Computed values

Cu2ZnSiTe2Se2 in C2 (temperature: 300) was studied in r2SCAN meta-GGA, where its lattice thermal conductivity along c at 300 K by the Boltzmann equation in r2SCAN equals 3.64 W/(m K).
A lithium-on-magnesium substitution in Al2MgO4 spinel in Fd-3m was studied in HSE06 hybrid DFT (remark: further charges may be stable), where its transition level above valence band (0/-1) equals 0.98 eV and its transition level below conduction band (0/-1) equals 6.19 eV.
Within r2SCAN+D3(BJ), LiI in P-3m1 is found to have a volume of 31.9 Å³/atom. Experiment gives LiI (Fm-3m) a volume of 27.00 Å³/atom (diffraction).
Within r2SCAN meta-GGA, Sn6Au4Sr in I-42m is found to have a field gradient Vzz (Sr) of 5.16 ×10²¹ V/m², a field gradient's asymmetry (Sr) of 0.00, a quadrupole coupling size (Sr) of 38.0 MHz and a highest NQR line (Sr) of 6.34 MHz.
Within r2SCAN meta-GGA, SnCeOS2 in P4/nmm is found to have a formation energy of -1.97 eV/atom.
V2CaAs2 in I4/mmm was studied in r2SCAN meta-GGA, where its mean Bader basin volume (Ca) equals 14.2 Å³, its mean Bader basin volume (V) equals 12.6 Å³ and its mean Bader basin volume (As) equals 28.0 Å³.
Within r2SCAN meta-GGA, SnUN in P4/nmm is found to have a magnetisation of 0.35 T and a spin polarisation at Fermi level of 71 %.
Within DFT (PBEsol), SbIn3S4Te2 in Cm (+0.8% uniaxial strain along [001]) is found to have a volume of 31.3 Å³/atom.
RuFeTaTi in P4mm was studied in r2SCAN + spin-orbit coupling, where its orbital moments (spins along a, Fe) equals 0.031 μB and its orbital moments (spins along a, Ru) equals 0.004 μB.
Within r2SCAN+rVV10, InIBr in C2 is found to have an electron mass (at 17° from the normal to the ab plane) of 2.0 m_e, an electron mass (along b) of 2.5 m_e and an electron mass (at 17° from a) of 3.7 m_e.
Within HSE06 hybrid DFT, AlCuZr in P-62m is found to have a formation energy of -0.45 eV/atom.
rock salt HoSe was studied in r2SCAN meta-GGA, where its highest mode slope equals 4.0 cm-1/GPa, its highest mode Gruneisen parameter equals 1.95, its least Gruneisen parameter of modes from 50 cm-1 equals 1.95 and its bulk modulus equals 90 GPa.
Within r2SCAN+U, CeBaO2Cl in P4mm is found to have a distance to the next valence band of its spin of 2.65 eV and a distance to the valence top of the other spin of 2.78 eV.
Within r2SCAN meta-GGA, CrV2Nb3 in Cmmm (+1.2% biaxial strain in the (001) plane) is found to have a lowest optical phonon at the zone centre (negative if imaginary) of 116.3 cm⁻¹.
Hole transport in InZnBiS4 in Imma was studied in HSE06 + spin-orbit coupling, where its Seebeck coefficient at 600 K (doping 1e+18 per cm³) equals 725 μV/K, its Seebeck coefficient at 600 K (doping 1e+19 per cm³) equals 526 μV/K, its Seebeck coefficient at 600 K (doping 1e+20 per cm³) equals 329 μV/K and its Seebeck coefficient at 600 K (doping 1e+21 per cm³) equals 139 μV/K.
Conduction-band electrons in CdNaAs in Pnma was studied in r2SCAN + spin-orbit coupling (remark: The undoped crystal's own electrons and holes change the coefficient by 10 μV/K or more up to 10¹⁸ per cm³ at 600 K and up to 10¹⁹ at 900 K, and the second set's often at heavier doping and lower temperature too. Those values hang on the gap, and on giving electrons and holes the same relaxation time. r2SCAN can close a real gap. HSE06 gives these bands a gap of 0.14 eV), where its highest power factor over relaxation time (600 K) equals 2.0 ×10¹⁰ W/(m K² s) and its highest power factor over relaxation time (900 K) equals 5.5 ×10¹⁰ W/(m K² s).
AlWCo2 in P4/mmm was studied in r2SCAN + spin-orbit coupling, where its orbital moments (spins along c, Co) equals 0.065 μB and its orbital moments (spins along a, Co) equals 0.067 μB.
Within r2SCAN with HSE06 band edges, an oxygen-on-arsenic substitution in zinc blende AlAs is found to have a transition level above valence band (0/-1) of 1.51 eV and a transition level below conduction band (0/-1) of 0.58 eV.
Within r2SCAN meta-GGA, NiNa5O2S in P4/mmm is found to have a hole mass (in the ab plane) of 29 m_e and a hole mass (along c) of 32 m_e.
RuLiNa3O5 in P-1 was studied in r2SCAN meta-GGA, where its Neel temperature equals 72 K, its mean field temperature equals 148 K, its Curie Weiss temperature equals -12 K, its magnon bandwidth equals 53 meV, its fastest magnon speed equals 15 km/s and its slowest magnon speed equals 4.3 km/s.
Within r2SCAN meta-GGA, Mg3Pd2Ga3 in Cmcm is found to have an interband ε2 (3 eV) of 9.6 and an interband ε2 (5 eV) of 4.3.
Ga2Sc5O2 in Imma was studied in r2SCAN meta-GGA, where its volume equals 17.7 Å³/atom.
Sn2CuAgS4 in Fmm2 was studied in r2SCAN meta-GGA, where its electrons per atom (filled shells, Sn 5p) equals 1.9, its electrons per atom (filled shells, S 3p) equals 4.7 and its band centre from the Fermi level (filled shells, S 3p) equals -3.96 eV.
Within r2SCAN meta-GGA, CuRh2Ti3 in P4/mmm is found to have a plasma frequency of 3.51 eV, a rms Fermi velocity of 3.01 ×10⁵ m/s, a resistivity times mean free path of 12.8 ×10⁻¹⁶ Ω m², a lowest plasma frequency of 1.68 eV, a highest plasma frequency of 4.13 eV and a resistivity times mean free path along best axis of 9.22 ×10⁻¹⁶ Ω m².